DFT results

r²SCAN+U run on BaFeO3 in R3m finished: net magnetization = 0.00 μB per atom; vs measured: BaFeO3 (cubic perovskite, Pm-3m): saturation moment per atom = 0.7 μB (powder, in a saturating field, magnetisation)
r²SCAN+rVV10 with HSE06 band edges run on Rb2AgAs3Se6 in P21/c, Pr on Ag's site, in the growth that favours it most (remark: further charges may be stable) finished: defect formation energy at the valence band maximum (q = +2) = 0.62 eV, defect formation energy at the valence band maximum (q = +1) = 1.28 eV, defect formation energy at the valence band maximum (q = 0) = 1.87 eV
r2SCAN meta-GGA run on Ni6IrPt in #123 finished: Ir magnetic moment = 0.81 Bohr magnetons, Pt magnetic moment = 0.31 Bohr magnetons
r²SCAN with spin–orbit coupling run on gamma-GeSe (remark: The undoped crystal's own electrons and holes change the coefficient by 10 μV/K or more up to 10¹⁹ per cm³ at 300 K, up to 10²⁰ at 600 K and up to 10²⁰ at 900 K, and the second set's often at heavier doping and lower temperature too. Those values, of which some even have their sign reversed, hang on the gap, and on giving electrons and holes the same relaxation time. r2SCAN usually makes a gap too narrow. HSE06 gives these bands a gap of 0.21 eV) finished: σ_a/τ (undoped, 300 K) = 0.61 ×10¹⁸ per Ω m s, σ_a/τ (undoped, 600 K) = 3.7 ×10¹⁸ per Ω m s, σ_a/τ (undoped, 900 K) = 8.7 ×10¹⁸ per Ω m s, c-axis electrical conductivity per relaxation time σ/τ of the undoped material at 300 K = 0.53 ×10¹⁸ per Ω m s, c-axis electrical conductivity per relaxation time σ/τ of the undoped material at 600 K = 2.5 ×10¹⁸ per Ω m s, c-axis electrical conductivity per relaxation time σ/τ of the undoped material at 900 K = 4.9 ×10¹⁸ per Ω m s
HSE06 hybrid DFT run on CaScSeS in R3m finished: elastic-constant Debye temperature T_D = 434.7 K
rVV10 run on HfWSe4 in #164 finished: average volume per atom = 23.4 Å³ per atom
r2SCAN meta-GGA run on BaCuAl6 in #123 finished: ρλ product along the least favorable axis = 37.7 ×10⁻¹⁶ Ω m²
r²SCAN shifted to the HSE06 gap run on Sc2NiPtSb2 in #6 finished: computed absorption onset relative to the band gap = 1.02 eV, direct absorption onset at α = 10 μm⁻¹ = 1.55 eV, direct-transition absorption coefficient α(589 nm) = 31 per μm, ideal PCE at 0.5 μm absorber thickness (direct transitions only) = 3.2 %